1. 1T-SnSe2 in No. 164, +2% [0001] uniaxial strain: r2SCAN+rVV10 atomic volume 26.8 Å³ per atom; vs expt.: unstrained SnSe2 (P-3m1): volume 25.74 Å³/atom (diffraction)
2. tetragonal LaPtIn3 in No. 107, (001) in-plane biaxial strain of -2%: r2SCAN meta-GGA atomic volume 24.5 Å³ per atom